Computed values

DFT (PBEsol) gives BeHgS₂ (space group P4̄m2, #115) a lowest zone-centre optic mode frequency (negative when imaginary) of 66.15 cm⁻¹.
r2SCAN meta-GGA predicts that Li₂BaPt₂ (space group I4/mmm, #139) has a magnetic moment per atom of 0.00 μB/atom.
DFT (PBEsol) gives Cu₃Al₂RhO₆ (space group C2/m, #12) a bulk modulus K of 182 GPa.
r2SCAN meta-GGA predicts that a (112̄0)-oriented surface of hexagonal close-packed Zr (8.0 Å film) has a nearest-neighbor distance averaged over all atoms of 3.041 Å, a slab thickness between the outermost nuclei of 6.187 Å and a shortest interatomic distance of 3.027 Å.
r2SCAN+rVV10 predicts that KTlTe₂ (space group I4/mcm, #140) has a magnetic moment per atom of 0.00 μB/atom.
r2SCAN+U predicts that LiMnBO3 (space group P-1) has a magnetic moment per atom of 0.00 μB/atom.
PET-OMAD-S (machine-learned potential) gives CuGeP₂ (space group I4̄2d, #122) (remark: without LO-TO splitting) a top zone-centre optical mode of 361 cm⁻¹.
DFT (PBEsol) predicts that HfGeSi2O8 (space group Pm) has a computed band gap of 1.91 eV.
PBE0 gives Pb₃GeSe₄ (space group Pm3̄m, #221) (on the lattice of Ba3GeSe4) a computed smallest direct gap of 1.592 eV.
r2SCAN meta-GGA gives Ca4GeS5 (space group I4) a formation enthalpy of -1.99 eV/atom.
r2SCAN meta-GGA gives KNaBe₂F₆ (space group P1̄, #2) an ion-clamped dielectric constant of 1.74.
r2SCAN meta-GGA gives MgCdSnSe4 (space group Pnma) an average volume per atom of 26.4 A^3/atom.
DFT (PBE) predicts that CsKAgInCl₆ (space group F4̄3m, #216) (remark: doubtful) has a directionally averaged hole effective mass (harmonic mean) of 0.621 m0.
r2SCAN+rVV10 predicts that Cs₂VTe₃ (space group C2/m, #12) has an average volume per atom of 43.8 A^3/atom.
DFT (PBEsol) predicts that WP (space group P63/mmc) has an intrinsic resistivity at 300 K of 17.0 μΩ-cm. In the lab, WP (orthorhombic MnP-type (B31), Pnma) shows a resistivity of 40 μΩ cm (single crystal, 295 K, four-probe resistivity).
r2SCAN meta-GGA gives PaGa₃ (space group Pm3̄m, #221) a magnetic moment per atom of 0.00 μB/atom.